Computed values

Formula & Symmetry & System & lab value & Theory & Remark & Result \\
\hline
tetragonal MgF$_{2}$ & - & - & - & r²SCAN & - & vibrational free energy (50 K) 61 meV/atom; vibrational free energy (100 K) 60 meV/atom; vibrational free energy (200 K) 52 meV/atom; vibrational free energy (298 K) 37 meV/atom; vibrational free energy (600 K) -48 meV/atom; vibrational free energy (1000 K) -217 meV/atom \\
FeB-type YPt & - & - & formation enthalpy -208 kJ/mol, or -1.078 eV/atom (powder, direct synthesis calorimetry at 1473 K) & r²SCAN & - & energy of formation -1.4 eV/atom \\
Bi$_{14}$Mo$_{5}$O$_{36}$ & C2, No. 5 & Sn-for-Bi substitution ($\mathrm{Sn_{Bi}}$), 4c position, (x, y, z) = (0.24, 0.0, 0.81), growth chemical potentials minimizing the defect's E$_{form}$ & - & r²SCAN with HSE06 band edges & - & formation energy with Fermi level at valence band top (charge 0) 1.85 eV; formation energy with Fermi level at valence band top (charge -1) 3.49 eV \\
RbAg$_{2}$MnCl$_{8}$ & P$\bar{1}$, No. 2 & - & - & r²SCAN+U+rVV10 & - & volume 27 Å³/atom \\
P-6m2 WN(0001) on R-3c AlF3(10-11) & - & - & - & r²SCAN+rVV10 with HSE06 band edges & this method failed a lab check: a barrier's change between two metals on one substrate & electron barrier 4.24 eV; hole barrier 6.51 eV \\
Cs$_{2}$SeI$_{6}$ & Fm$\bar{3}$m, No. 225 & - & - & GGA-PBEsol & doubtful & static permittivity 12 \\
VFeP & Pnma & (101) surface & - & r²SCAN & - & surface energy 2.5 J/m2 \\
Ba$_{4}$CoTi$_{2}$O$_{10}$ & Cmce, No. 64 & - & - & r²SCAN+U & has imaginary modes; without LO-TO splitting & top optical phonon 800 cm-1 \\
3R-CuInO$_{2}$ & - & - & - & an optimally tuned hybrid (PBE-based) & - & tuned share of exact exchange at short range 26.8 %; spread of the Wannier function that it's tuned on 1.09 Å² \\
BaAg$_{2}$GeSe$_{4}$ & I222, No. 23 & - & - & r²SCAN with spin–orbit coupling & The undoped crystal's own electrons and holes change the coefficient by 10 μV/K or more up to 10¹⁸ per cm³ at 600 K and up to 10¹⁹ at 900 K, and the second set's often at heavier doping and lower temperature too. Those values hang on the gap, and on giving electrons and holes the same relaxation time. r2SCAN usually makes a gap too narrow. HSE06 gives these bands a gap of 0.93 eV & undoped Seebeck coefficient (a, 300 K) 144 μV/K; undoped Seebeck coefficient (a, 600 K) 53 μV/K; undoped Seebeck coefficient (a, 900 K) 21 μV/K; undoped Seebeck coefficient (b, 300 K) 208 μV/K; undoped Seebeck coefficient (b, 600 K) 106 μV/K; undoped Seebeck coefficient (b, 900 K) 76 μV/K \\
Y5CuTe4 & I4/m & - & - & r²SCAN & - & bulk modulus 58 GPa \\
cubic pyrochlore Ca$_{2}$Ta$_{2}$O$_{7}$ & - & Ta 4f7/2 level & - & HSE06 & - & binding energy from the valence band top 24.12 eV \\